Calculated properties

r2SCAN run on Mg8In7WF40 (C2) finished: shear modulus = 39 GPa, Young modulus = 103 GPa
r2SCAN run on AlVMoO7 (P-1) finished: shear modulus = 33 GPa, Young modulus = 90 GPa
r2SCAN run on TaNbNiPd (P4mm) finished: shear modulus = 70.4 GPa, Young modulus = 190 GPa, ν = 0.35, mass density = 11.8 g/cc, inverse volume compressibility = 212 GPa, universal anisotropy index A^U = 1.2
r2SCAN run on YMnGe (Pnma) finished: shear modulus = 61.2 GPa, Young modulus = 147 GPa, ν = 0.20, mass density = 5.99 g/cc, inverse volume compressibility = 81.5 GPa, universal anisotropy index A^U = 0.24
r2SCAN+U run on Lu24Cu7FeO48 (P-1) finished: shear modulus = 76 GPa, Young modulus = 197 GPa
r2SCAN run on Ca2SbH (P4/nmm) finished: shear modulus = 34 GPa, Young modulus = 81 GPa
r2SCAN run on Sc4MgHf2 (R-3m) finished: shear modulus = 41.4 GPa, Young modulus = 103 GPa, ν = 0.24, mass density = 5.59 g/cc, inverse volume compressibility = 65.2 GPa, universal anisotropy index A^U = 0.18
r2SCAN run on Ti2TcAl (Fm-3m) finished: shear modulus = 71 GPa, Young modulus = 188 GPa
r2SCAN run on K2Sn(OH)6 (R-3) finished: shear modulus = 16.9 GPa, Young modulus = 44.3 GPa, ν = 0.31, mass density = 3.18 g/cc, inverse volume compressibility = 38.4 GPa, universal anisotropy index A^U = 2.1; vs lab value: density 3.197 g/cm³ (trigonal)
r2SCAN+rVV10 run on C20H10CoN12 (P-1) finished: shear modulus = 6.8 GPa, Young modulus = 17.6 GPa, ν = 0.30, mass density = 1.61 g/cc, inverse volume compressibility = 13.4 GPa, universal anisotropy index A^U = 5.1
r2SCAN run on thortveitite-type Sc2Ge2O7 (C2/m) finished: shear modulus = 60.6 GPa, Young modulus = 161 GPa, ν = 0.33, mass density = 4.20 g/cc, inverse volume compressibility = 152 GPa, universal anisotropy index A^U = 0.41
r2SCAN run on La2Ir4PtGe3 (P-4m2) finished: shear modulus = 43.6 GPa, Young modulus = 120 GPa, ν = 0.38, mass density = 12.8 g/cc, inverse volume compressibility = 166 GPa, universal anisotropy index A^U = 0.24
r2SCAN run on CaZrTeO6 (P312) finished: shear modulus = 49.9 GPa, Young modulus = 129 GPa, ν = 0.29, mass density = 4.78 g/cc, inverse volume compressibility = 90.6 GPa, universal anisotropy index A^U = 0.78
r2SCAN run on TlBa2SbO6 (Fm-3m) finished: shear modulus = 66.1 GPa, Young modulus = 170 GPa, ν = 0.29, mass density = 7.75 g/cc, inverse volume compressibility = 134 GPa, universal anisotropy index A^U = 0.01
r2SCAN+rVV10 run on MnSnS3 (Pnma) finished: shear modulus = 22.5 GPa, Young modulus = 56.1 GPa, ν = 0.25, mass density = 4.45 g/cc, inverse volume compressibility = 33.8 GPa, universal anisotropy index A^U = 1.5
r2SCAN run on titania-II (Pbcn) finished: shear modulus = 93.7 GPa, Young modulus = 247 GPa, ν = 0.32, mass density = 4.33 g/cc, inverse volume compressibility = 228 GPa, universal anisotropy index A^U = 0.26; vs lab value: density 4.39 g/cm³ (srilankite), bulk modulus 206 GPa (quasi-hydrostatic compression in a laser-heated diamond anvil cell); TiO2 (phase not stated): shear modulus 112 GPa (298 K, isotropic average from single-crystal elastic constants); TiO2 (rutile, P42/mnm): Poisson's ratio 0.278; TiO2 (tetragonal): Young's modulus 280 GPa
r2SCAN run on Y2Ir4AlSn3 (P-4m2) finished: shear modulus = 19.5 GPa, Young modulus = 56.1 GPa, ν = 0.44, mass density = 10.9 g/cc, inverse volume compressibility = 146 GPa
r2SCAN run on Li4Sn3S8 (R-3m) finished: shear modulus = 22 GPa, Young modulus = 58 GPa
r2SCAN run on Lu7HfW11SbO48 (P1) finished: shear modulus = 20 GPa, Young modulus = 50 GPa
r2SCAN+rVV10 run on indium(II) sulfide (P63/mmc) finished: shear modulus = 17.2 GPa, Young modulus = 43.4 GPa, ν = 0.26, mass density = 4.64 g/cc, inverse volume compressibility = 25.9 GPa, universal anisotropy index A^U = 1.5; vs lab value: InS (Pnnm): density 5.18 g/cm³
r2SCAN run on FeRh3 (P-6m2) finished: shear modulus = 98 GPa, Young modulus = 258 GPa
r2SCAN+rVV10 run on orthorhombic cesium lead tribromide finished: shear modulus = 7.1 GPa, Young modulus = 18.9 GPa, ν = 0.34, mass density = 4.92 g/cc, inverse volume compressibility = 18.1 GPa, universal anisotropy index A^U = 2.4; vs lab value: Young's modulus 15.8 GPa, density 4.87 g/cm³ (orthorhombic, 300 K), bulk modulus 17.5 GPa (orthorhombic perovskite, 300 K, high-pressure synchrotron powder XRD)
r2SCAN+U run on NaFeW2O8 (P2/c) finished: shear modulus = 50.3 GPa, Young modulus = 129 GPa, ν = 0.28, mass density = 6.76 g/cc, inverse volume compressibility = 97.1 GPa, universal anisotropy index A^U = 0.75
r2SCAN+rVV10 run on C6H5N2Cl (P-1) finished: shear modulus = 4.6 GPa, Young modulus = 12.5 GPa, ν = 0.35, mass density = 1.49 g/cc, inverse volume compressibility = 13.2 GPa, universal anisotropy index A^U = 3.8